Simulation summary

rhombohedral H9Mn2Rb3 (space group R-3c, No. 167) was studied in r2SCAN meta-GGA, where its volume equals 16.1 Å3/atom.

orthorhombic HfNNb2 (space group Cmc21, No. 36) was studied in DFT (PBEsol), where its volume equals 15.2 Å3/atom.

TaWCuAl3 (space group P63mc) was studied in r2SCAN meta-GGA, where its volume equals 14.3 Å3/atom.

Within optPBE-vdW, monoclinic InPbTe (space group C2/m, No. 12) is found to have a volume of 40.2 Å3/atom.

Fe3Rh2Pt (space group P4/mmm) was studied in r2SCAN meta-GGA, where its volume equals 13.4 Å3/atom.

Within r2SCAN+rVV10, monoclinic CsLiSe2Sn (space group C2/m, No. 12) is found to have a volume of 33.1 Å3/atom.

Within DFT (PBEsol), hexagonal dichromium nitride (under an applied pressure of 12 GPa) is found to have a volume of 9.0 Å3/atom. Experimentally, Cr2N (P-31m) at ambient pressure has a volume of 9.97 Å³/atom (diffraction).

Within HSE06+D3, ScF3 (space group Pm-3m) is found to have a volume of 16.2 Å3/atom. In the lab, it shows a volume of 16.15 Å³/atom (300 K, diffraction).